## PrAsO (space group Imm2)
r2SCAN results
shear elastic modulus: 35 GPa
Young's modulus: 92 GPa

## orthorhombic TlCaVF₆ (space group No. 74)
r²SCAN+U results
effective mass of holes in the b direction: 3.1 m0
hole effective mass along the c axis: 18 m0
hole effective mass along the a axis: 29 m0

## tetragonal Zr₅Al₃ (space group No. 140)
r2SCAN results
μ_0M_s: 0.18 T
P(EF): -31 %

## hexagonal Ba₅CdAl₅(0001) surface (space group No. 187)
r2SCAN results
γ_surf: 0.4 J/m²

## alpha-zinc pyrovanadate
PBEsol results
volume per atom: 13 Å³/atom
measured: Zn2V2O7 (C2/m): volume = 12.71 Å³/atom (diffraction)

## YZnGa (space group Immm)
r2SCAN results
electron occupation of the 4d subshell per yttrium atom: 2.3
occupied Y 4d band center relative to the Fermi level: -2.11 eV
electron occupation of the 3d subshell per zinc atom: 9.9
occupied Zn 3d band center relative to the Fermi level: -7.47 eV
electron occupation of the 4s subshell per gallium atom: 1.2
occupied Ga 4s band center relative to the Fermi level: -6.77 eV

## orthorhombic Ti₃Fe (space group No. 63)
r2SCAN results
net magnetization: 0.0 μ_B/atom

## rhombohedral Cr₃N₂ (space group No. 166), -2.4% uniaxial strain along [1-100]
LDA results
volume per atom: 8 Å³/atom

## tetragonal ZnMnGa₄Se₈ (space group No. 81)
r²SCAN+rVV10 results
shear elastic modulus: 25.1 GPa
Young's modulus: 63.4 GPa
Poisson's ratio: 0.26
density ρ: 5.06 g/cc
bulk modulus: 44.4 GPa
A^U: 0.92

## monoclinic BaMn₂O(PO₄)₂ (space group No. 5)
PBEsol, Reuss's bound at 300 K results
PBEsol Reuss bulk modulus KR at 300 K: 55.7 GPa

## tetragonal diindium trisulfide, holes in the valence band
HSE06 + spin-orbit coupling results
S (300 K, doping 1e+18 cm⁻³): 622 μV K⁻¹
S (300 K, doping 1e+19 cm⁻³): 424 μV K⁻¹
S (300 K, doping 1e+20 cm⁻³): 225 μV K⁻¹
S (300 K, doping 1e+21 cm⁻³): 30 μV K⁻¹

## rhombohedral Li₃CaMnN₃ (space group No. 148)
r2SCAN results
Néel transition temperature: 36 K
energy span of the magnon dispersion: 46 meV

## monoclinic Ba₂SrTeS₂ (space group No. 8)
PBEsol results
mean clamped-ion dielectric constant: 5.539
orientationally averaged refractive index in the long-wavelength limit: 2.353

## trigonal Al₆As₅Sb (space group No. 156), -1.5% biaxial strain in the (0001) plane
r2SCAN results
remark: without LO-TO splitting
maximum zone-center phonon frequency (no LO-TO splitting): 399 cm⁻¹

## rhombohedral ZnPtF₆ (space group No. 148), O atom occupying a F lattice site
HSE06 results
charge-state transition level (+/0) referenced to the VBM: 0.43 eV
charge-state transition level (+/0) under the CBM: 3.93 eV
charge-state transition level (0/-) referenced to the VBM: 3.31 eV
charge-state transition level (0/-) under the CBM: 1.06 eV

## Mg2SiO4 (space group P-3m1)
an optimally tuned hybrid results
calculated bandgap energy: 8.6 eV
measured: Mg2SiO4 (forsterite, Pnma): band gap = 8.7 eV (300 K, normal-incidence specular reflectance)

## monoclinic Ca₂ZnIrO₆ (space group No. 14)
r2SCAN results
ΔHf: -2.0 eV/atom

## cubic Ba₄AgBi₃O₁₂ (space group No. 229)
r2SCAN results
η of the EFG at Bi: 0.00
magnitude of the Bi quadrupole coupling constant: 362 MHz
highest NQR transition frequency for Bi: 60.4 MHz

## monolayer MoSi2N4 on Au(111)
r²SCAN+rVV10 results
unrelaxed work of separation W_sep: 0.490 J/m²
interlayer distance: 3.18 Å
contact work function: 5.32 eV
vacuum level with the sheet relative to that without it: -0.988 eV

## Zr2TcPd (space group Fm-3m)
r2SCAN results
colour parameter L*: 78
CIE a*: 3
b* coordinate in CIELAB colour space: 5
C* (CIELAB color): 6

## tetragonal CaCo₂BP (space group No. 107), Fe atom occupying a Co lattice site, 1 in 10
PBEsol results
energy of substitution: 0.1 eV

## rhombohedral Ba₄NiTc₂O₁₂ (space group No. 166)
r²SCAN+U results
shortest Tc–O distance: 1.82 Å
shortest Ni–O distance: 2.10 Å
shortest Ba–O distance: 2.81 Å

## orthorhombic Li₄Pr₃Ge₄ (space group No. 71)
r2SCAN results
plasma frequency along the a axis: 3.3 eV
b-axis plasma energy: 2.2 eV
c-axis plasma frequency: 2.5 eV

## orthorhombic AgAu₅In₂ (space group No. 55)
r2SCAN results
interband ε2 at 0.5 eV: 76
interband ε2 at 0.75 eV: 25
interband ε2 at 1 eV: 15
interband ε2 at 1.25 eV: 15
interband ε2 at 1.5 eV: 15
interband ε2 at 2 eV: 11